DFT results

[r2SCAN meta-GGA] B2 LuAu (Pm-3m): elastic constant C44 = 46.33 GPa, Drude plasma energy (mean over directions) = 6.218 eV, resistivity times mean free path, ρλ (mean over directions) = 11.04 10⁻¹⁶ Ω m², Poisson's ratio (Hill average) = 0.322, longitudinal speed of sound in a polycrystal = 3.373 km/s, transverse speed of sound in a polycrystal = 1.730 km/s
[PET-OMAD-S (machine-learned potential)] PdZn (P4/mmm, No. 123), in the NiZn lattice: elastic constant C44 = 180.5 GPa, Poisson's ratio (Hill average) = 0.360, longitudinal speed of sound in a polycrystal = 6.623 km/s, transverse speed of sound in a polycrystal = 3.099 km/s, elastic Debye temperature = 460.4 K
[PET-OMAD-S (machine-learned potential)] MoP (P-6m2), at 6 GPa: elastic constant C44 = 181.1 GPa, Poisson's ratio (Hill average) = 0.286, longitudinal speed of sound in a polycrystal = 7.309 km/s, transverse speed of sound in a polycrystal = 4.002 km/s, elastic Debye temperature = 555.2 K [observed: MoP (hexagonal WC-type, P-6m2) at ambient pressure: Debye temperature = 573 K (single crystal, calorimetric, specific heat)]
[DFT (PBEsol)] CuInTe2 (I-42d), at 1.5 GPa: elastic constant C44 = 28.68 GPa, Poisson's ratio (Hill average) = 0.341, longitudinal speed of sound in a polycrystal = 3.708 km/s, transverse speed of sound in a polycrystal = 1.822 km/s, elastic Debye temperature = 198.7 K [observed: CuInTe2 (I-42d) at ambient pressure: longitudinal speed of sound = 3.516 km/s (polycrystal, 295 K, ultrasonic pulse-echo), transverse speed of sound = 1.853 km/s (polycrystal, 295 K, ultrasonic pulse-echo), Debye temperature = 191.4 K (T to 0 K limit); CuInTe2 (I-42d) at ambient pressure: Poisson's ratio = 0.313]
[DFT (PBE)] fluorite-type purple plague: elastic constant C44 = 49.59 GPa, Poisson's ratio (Hill average) = 0.337, longitudinal speed of sound in a polycrystal = 4.563 km/s, transverse speed of sound in a polycrystal = 2.262 km/s, elastic Debye temperature = 285.7 K [observed: Debye temperature = 192 K (from 197Au recoil-free fraction, Mössbauer recoil-free fraction)]
[DFT (PBEsol)] VZn₃ (Pm3̄m, No. 221), external pressure of 2 GPa: elastic constant C44 = 103.8 GPa, Poisson's ratio (Hill average) = 0.269, longitudinal speed of sound in a polycrystal = 5.654 km/s, transverse speed of sound in a polycrystal = 3.176 km/s, elastic Debye temperature = 445.7 K
[DFT (PBEsol)] indium phosphide (InP), external pressure of 4 GPa: elastic constant C44 = 43.61 GPa, Poisson's ratio (Hill average) = 0.334, longitudinal speed of sound in a polycrystal = 5.023 km/s, transverse speed of sound in a polycrystal = 2.509 km/s, elastic Debye temperature = 290.4 K [observed: InP (F-43m) at ambient pressure: C44 = 46 GPa, Poisson's ratio = 0.36, transverse speed of sound = 3.1 km/s; InP (zincblende, F-43m) at ambient pressure: longitudinal speed of sound = 5.13 km/s (300 K), Debye temperature = 420 K (273 K, calorimetric)]
[DFT (PBEsol)] B3 zinc oxide, external pressure of 12 GPa: elastic constant C44 = 49.30 GPa, Poisson's ratio (Hill average) = 0.434, longitudinal speed of sound in a polycrystal = 6.186 km/s, transverse speed of sound in a polycrystal = 2.112 km/s, elastic Debye temperature = 321.7 K [observed: ZnO (P63mc) at ambient pressure: longitudinal speed of sound = 6.33 km/s, Debye temperature = 419 K (298 K, from elastic constants, sound velocities); ZnO (wurtzite, P63mc) at ambient pressure: Poisson's ratio = 0.35 (single crystal, average computed from measured stiffnesses); ZnO (zincite, P63mc) at ambient pressure: transverse speed of sound = 2.95 km/s]
[PET-OMAD-S (machine-learned potential)] InAl₂P₂As (P3m1, No. 156): elastic constant C44 = 29.80 GPa, Poisson's ratio (Hill average) = 0.296, Vickers hardness (empirical estimate) = 5.098 GPa, longitudinal speed of sound in a polycrystal = 5.603 km/s, transverse speed of sound in a polycrystal = 3.016 km/s, elastic Debye temperature = 353.6 K
[DFT (PBEsol)] zinc blende beryllium selenide (F4̄3m, No. 216): elastic constant C44 = 67.66 GPa, Poisson's ratio (Hill average) = 0.226, longitudinal speed of sound in a polycrystal = 5.932 km/s, transverse speed of sound in a polycrystal = 3.531 km/s, elastic Debye temperature = 454.3 K
[SevenNet-l3i5 (machine-learned potential)] sodium beryllate (Na₂BeO₂) (I4/mmm, No. 139): elastic constant C44 = 11.86 GPa, Poisson's ratio (Hill average) = 0.294, longitudinal speed of sound in a polycrystal = 5.951 km/s, transverse speed of sound in a polycrystal = 3.214 km/s, elastic Debye temperature = 452.5 K
[DFT-LDA] titanium nitride (TiN): elastic constant C44 = 176.5 GPa, Poisson's ratio (Hill average) = 0.230, longitudinal speed of sound in a polycrystal = 10.36 km/s, transverse speed of sound in a polycrystal = 6.136 km/s, elastic Debye temperature = 968.7 K [observed: C44 = 163 GPa (cubic), Poisson's ratio = 0.25, longitudinal speed of sound = 9.4 km/s (Brillouin scattering), transverse speed of sound = 5.72 km/s (Brillouin scattering), Debye temperature = 636 K (B1, calorimetric, computed per mole of metal atoms only, low-temperature specific heat)]
[PET-OMat-S+D3(BJ) (machine-learned potential)] WMoO₄ (P6̄m2, No. 187): elastic constant C44 = 9.15 GPa
[EAM (force field)] WTa₂Pt (P4/mmm, No. 123) (remark: doubtful: it relaxed to a cell whose proportions differ from the given one's by over 8%): elastic constant C44 = 91.39 GPa, Poisson's ratio (Hill average) = 0.347, longitudinal speed of sound in a polycrystal = 4.095 km/s, transverse speed of sound in a polycrystal = 1.983 km/s, elastic Debye temperature = 257.3 K
[DFT (PBEsol)] wurtzite mercury selenide (P6₃mc, No. 186): elastic constant C44 = 11.79 GPa, Poisson's ratio (Hill average) = 0.374, longitudinal speed of sound in a polycrystal = 2.951 km/s, transverse speed of sound in a polycrystal = 1.323 km/s, elastic Debye temperature = 144.5 K [observed: HgSe (F-43m): Poisson's ratio = 0.361 (isotropic average of measured elastic constants); HgSe (sphalerite, F-43m): Debye temperature = 153 K (0 K)]
[DFT (PBEsol)] NbCu₂Al (Fm3̄m, No. 225): elastic constant C44 = 74.70 GPa, Poisson's ratio (Hill average) = 0.383, longitudinal speed of sound in a polycrystal = 5.468 km/s, transverse speed of sound in a polycrystal = 2.385 km/s, elastic Debye temperature = 334.5 K
[PET-OMat-S (machine-learned potential)] Al3PN2 (I-4m2): elastic constant C44 = 101.8 GPa, Poisson's ratio (Hill average) = 0.275, Vickers hardness (empirical estimate) = 11.18 GPa, longitudinal speed of sound in a polycrystal = 9.085 km/s, transverse speed of sound in a polycrystal = 5.064 km/s, elastic Debye temperature = 706.4 K
[PET-OMat-S (machine-learned potential)] Nb₃Ru₂Al (P4/mmm, No. 123): elastic constant C44 = 83.12 GPa, Poisson's ratio (Hill average) = 0.331, longitudinal speed of sound in a polycrystal = 5.550 km/s, transverse speed of sound in a polycrystal = 2.788 km/s, elastic Debye temperature = 365.4 K
[PET-OMat-S (machine-learned potential)] ZrRuPtSi2 (I-4m2): elastic constant C44 = 69.16 GPa, Poisson's ratio (Hill average) = 0.302, longitudinal speed of sound in a polycrystal = 5.679 km/s, transverse speed of sound in a polycrystal = 3.027 km/s, elastic Debye temperature = 400.9 K
[PET-MAD-S 1.6 (machine-learned potential)] Sc2InAlN4 (R3m): elastic constant C44 = 131.0 GPa, Poisson's ratio (Hill average) = 0.230, longitudinal speed of sound in a polycrystal = 8.530 km/s, transverse speed of sound in a polycrystal = 5.050 km/s, elastic Debye temperature = 752.6 K
[DFT (PBEsol)] NaHgF₂ (R3̄m, No. 166): elastic constant C44 = -1.70 GPa
[PET-OMat-S (machine-learned potential)] TiWC (P3m1, No. 156): elastic constant C44 = 87.90 GPa, Poisson's ratio (Hill average) = 0.290, longitudinal speed of sound in a polycrystal = 5.881 km/s, transverse speed of sound in a polycrystal = 3.196 km/s, elastic Debye temperature = 455.4 K
[Stillinger-Weber (force field)] Hg2SeTe (P3m1), on the lattice of Cd2SeTe: elastic constant C44 = 14.61 GPa, Poisson's ratio (Hill average) = 0.346, longitudinal speed of sound in a polycrystal = 2.881 km/s, transverse speed of sound in a polycrystal = 1.397 km/s, elastic Debye temperature = 149.2 K
[PET-MAD-S 1.6 (machine-learned potential)] molybdenum dihydride (MoH₂) (Fm3̄m, No. 225): elastic constant C44 = 125.0 GPa, Poisson's ratio (Hill average) = 0.263, longitudinal speed of sound in a polycrystal = 6.761 km/s, transverse speed of sound in a polycrystal = 3.834 km/s, elastic Debye temperature = 661.4 K